DFT results

Compound & Space group & measured & Functional & Remark & Energy of formation [eV/atom] \\
\hline
BiTeAt & P3m1 & - & r²SCAN+rVV10 & - & -0.34 \\
PdIrVO$_{6}$ & P$\bar{3}$1c & - & DFT (r2SCAN) & - & -1.33 \\
Heusler Co$_{2}$FeSi & - & formation enthalpy -154 kJ/mol (powder, 298 K, high-temperature direct synthesis calorimetry) & MACE-MPA-0 (a learned potential that was trained on PBE), at its own relaxed structure and not DFT's & - & -0.35 \\
CsWSbO$_{6}$ & Ima2 & - & DFT (r2SCAN) & - & -2.11 \\
orthorhombic samarium monoaluminate & - & formation enthalpy -1790 kJ/mol (perovskite, 298 K) & PBE0 & - & -3.46 \\
γ-trisilicon tetranitride & Fd$\bar{3}$m & formation enthalpy -776 kJ/mol (powder, oxide melt drop solution calorimetry) & r²SCAN-L & - & -0.96 \\
AgAuC2N2S2 & Pmn21 & - & DFT-PBEsol & - & 0.37 \\
NiTe$_{6}$O$_{13}$ & R$\bar{3}$ & formation enthalpy -2198 kJ/mol (at 298 K, by acid-solution calorimetry) & r²SCAN+U & - & -1.17 \\
beta-cadmium tellurite & - & CdTeO3 (amorphous): formation enthalpy -618 kJ/mol, or -1.28 eV/atom & BLYP & - & -1.08 \\
LiMg$_{32}$Pt$_{16}$Sn$_{15}$ & Fmm2 & - & DFT (r2SCAN) & - & -0.60 \\
MnCoNi$_{2}$ & I4/mmm & - & DFT (r2SCAN) & - & -0.09 \\
Au$_{4}$CuBi$_{4}$ & I$\bar{4}$2m & - & hybrid DFT (HSE06) & - & 0.05 \\
Ca2In3Ge2 & Cmmm & - & DFT (r2SCAN) & - & -0.42 \\
SbInO$_{3}$ & R3c & - & DFT-PBEsol & - & -1.43 \\
K$_{2}$AgSb & Cmcm & - & r²SCAN+D4 & doubtful: it includes the strain energy of another functional's geometry & -0.47 \\
Ac$_{4}$SbBr$_{5}$ & C2/m & - & r²SCAN+rVV10 & - & -1.77 \\
Li$_{2}$TeF$_{6}$ & P$\bar{3}$1c & - & DFT (r2SCAN) & - & -2.60 \\
HgCl$_{2}$ (corrosive sublimate) & Pnma & formation enthalpy -230.1 kJ/mol (orthorhombic, 298 K) & HSE06+D3 & - & -0.80 \\
SbAsP$_{2}$ & Cm & - & r²SCAN+D3(BJ) & - & 0.12 \\
Ba(O$_{2}$)$_{3}$ & C2/c & - & DFT (r2SCAN) & - & -0.81 \\
NdHf$_{2}$N$_{3}$ & P$\bar{3}$m1 & - & DFT (r2SCAN) & - & -1.87 \\
PbCu$_{2}$(TeO$_{3}$)$_{2}$Cl$_{2}$ & P2$_{1}$ & - & r²SCAN+U & - & -1.13 \\
Ti$_{4}$C$_{2}$AsSe & P$\bar{6}$m2 & - & PET-MAD-S 1.6 (machine-learned potential) & - & -1.17 \\
KCuMnSe$_{2}$S & Cmcm & - & DFT (r2SCAN) & - & -0.80 \\